First-principles data

Task: estimate the r2SCAN result for Ca<sub>3</sub>PtAu<sub>3</sub> (C2/m).
Answer: convex hull distance ΔE<sub>hull</sub> 43 meV atom⁻¹, atomisation energy per atom 4.00 eV/atom, DOS(E<sub>F</sub>) 0.31 per eV per atom, Sommerfeld constant without mass enhancement 5.18 mJ/(mol K²), density 9.12 g/cm³ and formation energy with SOC -0.818 eV/atom

Q: What does r2SCAN give for Sc<sub>4</sub>Nb<sub>2</sub>Al<sub>3</sub>C<sub>3</sub> (C2/c)?
A: The convex hull distance ΔE<sub>hull</sub> is 72 meV atom⁻¹, the atomisation energy per atom is 5.82 eV/atom, the DOS(E<sub>F</sub>) is 0.49 per eV per atom, the Sommerfeld constant without mass enhancement is 13.8 mJ/(mol K²) and the density is 4.08 g/cm³.

Q: What does r2SCAN give for Mg<sub>2</sub>AgIn<sub>3</sub> (Pmm2)?
A: The convex hull distance ΔE<sub>hull</sub> is 66 meV atom⁻¹, the atomisation energy per atom is 2.31 eV/atom, the DOS(E<sub>F</sub>) is 0.38 per eV per atom, the Sommerfeld constant without mass enhancement is 5.34 mJ/(mol K²) and the density is 6.08 g/cm³.

Q: What does PBEsol+DMFT give for MnGe (P213)?
A: The linear specific heat coefficient γ is 20.38 mJ/(mol K²).
Measurements on it find a Sommerfeld coefficient of 16 mJ/(mol K²).

Task: estimate the r2SCAN result for Pt<sub>2</sub>ZrGa (Fm-3m).
Answer: convex hull distance ΔE<sub>hull</sub> 194 meV atom⁻¹, atomisation energy per atom 5.87 eV/atom, DOS(E<sub>F</sub>) 0.52 per eV per atom, Sommerfeld constant without mass enhancement 4.92 mJ/(mol K²), density 13.59 g/cm³ and formation energy with SOC -0.863 eV/atom

Q: What does r2SCAN give for Zr<sub>2</sub>NiSb (P2<sub>1</sub>/m)?
A: The convex hull distance ΔE<sub>hull</sub> is 48 meV atom⁻¹, the atomisation energy per atom is 5.31 eV/atom, the DOS(E<sub>F</sub>) is 0.73 per eV per atom, the Sommerfeld constant without mass enhancement is 6.88 mJ/(mol K²), the density is 7.61 g/cm³ and the formation energy with SOC is -0.661 eV/atom.

Q: What does r2SCAN give for Sr<sub>2</sub>Ga<sub>3</sub>Sn (Fmmm)?
A: The convex hull distance ΔE<sub>hull</sub> is 0.0 meV atom⁻¹, the atomisation energy per atom is 3.19 eV/atom, the DOS(E<sub>F</sub>) is 0.23 per eV per atom, the Sommerfeld constant without mass enhancement is 3.30 mJ/(mol K²), the density is 5.12 g/cm³ and the formation energy with SOC is -0.630 eV/atom.

Q: What does PBEsol+DMFT give for BaSrRuNbO<sub>6</sub> (R-3m) (periodic 2/2 multilayer)?
A: The linear specific heat coefficient γ is 42.26 mJ/(mol K²).

Q: What does PBEsol give for MgRh<sub>2</sub>In (Fm-3m)?
A: The softest optical mode frequency at q = 0 (negative if unstable) is 166.2 cm-1, the average linear thermal expansion coefficient at room temperature is 10.11 ×10⁻⁶ K⁻¹, the overall Grueneisen parameter (T = 300 K) is 1.882, the constant-pressure heat capacity (Cp) at room temperature is 95.52 J/(mol K) and the entropy at 298.15 K is 126.28 J/(mol K).

Q: What does PBEsol+DMFT give for CoAg<sub>2</sub>Cu<sub>2</sub>Al<sub>5</sub> (Cm)?
A: The linear specific heat coefficient γ is 7.72 mJ/(mol K²).

Task: estimate the PBEsol+DMFT result for Sr<sub>3</sub>Mo<sub>2</sub>Se<sub>7</sub> (I4/mmm).
Answer: linear specific heat coefficient γ 69.22 mJ/(mol K²)

Task: estimate the r2SCAN result for Sr<sub>2</sub>Ir<sub>12</sub>Si<sub>7</sub> (P-6).
Answer: convex hull distance ΔE<sub>hull</sub> 0.0 meV atom⁻¹, atomisation energy per atom 6.53 eV/atom, DOS(E<sub>F</sub>) 0.37 per eV per atom, Sommerfeld constant without mass enhancement 18.3 mJ/(mol K²), density 13.91 g/cm³ and formation energy with SOC -0.709 eV/atom